Compound & Space group & Functional & Result & lab value \\
\hline
Ba2LaPtO6 & Fm-3m, No. 225 & r2SCAN & mean field temperature 231 K; Curie Weiss temperature 231 K; magnon bandwidth 165 meV & - \\
GeO2 (germanium dioxide) & Fddd, No. 70 & PET-MAD-S 1.6 (machine-learned potential) & mean lattice thermal conductivity at 300 K 34.18 W/(m K); mean lattice thermal conductivity at 300 K with a single isotope of each element 35.36 W/(m K) & GeO2 (P42/mnm): thermal conductivity = 52.9 W/(m K) (film, 1100 nm, along c, 300 K, time-domain thermoreflectance) \\